According to PBEsol, Ru4 Si3 Ti1 in Im-3m has a mean coefficient of linear thermal expansion at T = 300 K of 7.920 ppm/°C, a Grüneisen parameter at 300 K of 2.275, a C_P(T = 300 K) of 178.88 J/(mol K) and an absolute entropy at 298.15 K of 190.00 J/(mol K).
At the PET-OMAD-S (machine-learned potential) level, layered LiRhO2 shows a minimum optical phonon frequency ω_min at the Γ point (imaginary modes negative) of 166.4 cm⁻¹, a mean coefficient of linear thermal expansion at T = 300 K of 13.85 ppm/°C, a linear thermal expansion coefficient perpendicular to the c axis at 300 K of 15.76 ppm/°C, a CTE ∥ c at 300 K of 10.01 ppm/°C, a Grüneisen parameter at 300 K of 1.368 and a C_P(T = 300 K) of 79.12 J/(mol K).
As measured, NbB2 (P6/mmm) at ambient pressure has a linear thermal expansion coefficient of 8 10⁻⁶/K (300 to 1300 K), a linear thermal expansion coefficient of 5.51 10⁻⁶/K (polycrystal, in the basal plane, 298 to 1023 K, high-temperature X-ray diffraction), a linear thermal expansion coefficient of 8.5 10⁻⁶/K (powder, along c, 300 K, high-temperature X-ray diffraction) and a heat capacity of 11.445 cal/(mol K) (298 K). At the PBEsol level, AlB2-type niobium diboride (NbB2) (under 2 GPa pressure) shows a minimum optical phonon frequency ω_min at the Γ point (imaginary modes negative) of 441.1 cm⁻¹, a mean coefficient of linear thermal expansion at T = 300 K of 5.415 ppm/°C, a linear thermal expansion coefficient perpendicular to the c axis at 300 K of 2.885 ppm/°C, a CTE ∥ c at 300 K of 10.47 ppm/°C, a Grüneisen parameter at 300 K of 1.686 and a C_P(T = 300 K) of 49.17 J/(mol K).
At the PBEsol, harmonic, at constant volume level, Cu1 Li2 Sb2 Sc1 in P3m1 (element: Sb) shows a constant-volume heat capacity at 298 K (PBEsol, harmonic approximation) of 136.2 J/(mol K).
At the PBEsol, harmonic level, ThAu2Al2 in I4/mmm (element: Au) shows a top-to-bottom frequency ratio of the lowest-lying gap in the PBEsol phonon spectrum (1 when there is no gap) of 1.21, a harmonic ZPVE at the GGA-PBEsol level of 29.6 meV/atom, a S_vib (298 K, PBEsol) of 191.0 J/(mol K), a PBEsol gold phonon band center of 93 cm⁻¹, a PBEsol ⟨F⟩ of Au of 135 N/m and a single-axis r.m.s. vibration amplitude of gold at 0 K calculated with the PBEsol functional of 0.0341 Å.
According to a learned potential, quasi-harmonic to first order, at constant pressure, on a structure that the potential relaxed and DFT didn't, La1 P6 Rh6 Sr4 in Im-3m has a molar heat capacity C_p at 300 K using a machine-learning force field of 401 J/(mol K).
At the PET-MAD, harmonic, on a structure that the potential relaxed and DFT didn't level, Cu4 Sn2 Sr1 in I4/mcm (element: Sn) shows an upper edge divided by lower edge of the lowest-frequency gap in the phonon spectrum computed with a machine-learning force field (1 without a gap) of 1, an E_ZP (ML potential) of 23.4 meV/atom, a vibrational entropy at 298 K from a machine-learning potential of 279.3 J/(mol K), an average vibrational frequency of Sn from a machine-learning potential of 122 cm⁻¹, a mean force constant ⟨F⟩ of tin calculated with a machine-learning interatomic potential of 121 N/m and a one-dimensional root-mean-square displacement of tin at 0 K (MLIP) of 0.0382 Å.
As measured, AlP (F-43m) has a linear thermal expansion coefficient of 4.5 10⁻⁶/K (300 K), a heat capacity of 42.14 J/(mol K) (300 K, handbook value) and a standard entropy of 47 J/(mol K) (zinc blende, 298 K). At the PBEsol level, zinc-blende aluminum phosphide (AlP) shows a mean coefficient of linear thermal expansion at T = 300 K of 2.893 ppm/°C, a Grüneisen parameter at 300 K of 0.451, a C_P(T = 300 K) of 41.32 J/(mol K) and an absolute entropy at 298.15 K of 42.46 J/(mol K).
At the a learned potential, harmonic, on a structure that the potential relaxed and DFT didn't level, Mo1 Sb2 Zr6 in P-62m shows an upper edge divided by lower edge of the lowest-frequency gap in the phonon spectrum computed with a machine-learning force field (1 without a gap) of 1, an E_ZP (ML potential) of 26.9 meV/atom and a vibrational entropy at 298 K from a machine-learning potential of 324.0 J/(mol K).
As measured, CaTe (Fm-3m) has a standard entropy of 77 J/(mol K) (cubic). At the PBEsol level, rock-salt calcium telluride (CaTe) in Fm-3m shows a mean coefficient of linear thermal expansion at T = 300 K of 15.58 ppm/°C, a Grüneisen parameter at 300 K of 1.479, a C_P(T = 300 K) of 49.22 J/(mol K) and an absolute entropy at 298.15 K of 80.98 J/(mol K).
According to PBEsol, quasi-harmonic to first order, at constant pressure, with the electrons' part, if any, SmRhSi3 in I4mm has a molar heat capacity C_p at 300 K using the PBEsol functional of 114.0 J/(mol K).
At the PET-MAD, harmonic (on a structure that the potential relaxed and DFT didn't) level, LuHf2Nb3In2 in P4/mmm shows an upper edge divided by lower edge of the lowest-frequency gap in the phonon spectrum computed with a machine-learning force field (1 without a gap) of 1, an E_ZP (ML potential) of 21.6 meV/atom, a vibrational entropy at 298 K from a machine-learning potential of 336.0 J/(mol K) and a harmonic heat capacity at 298 K by a learned potential of 193.6 J/(mol K).